ZnH18C6P2O8 (C2/c, 140 atoms per cell, 120 K, diffraction) | measured | volume of the conventional unit cell 1350 Å³
Er3Ga5O12 (Ia-3d, Z = 8, diffraction) | measured | volume of the conventional unit cell 1840 Å³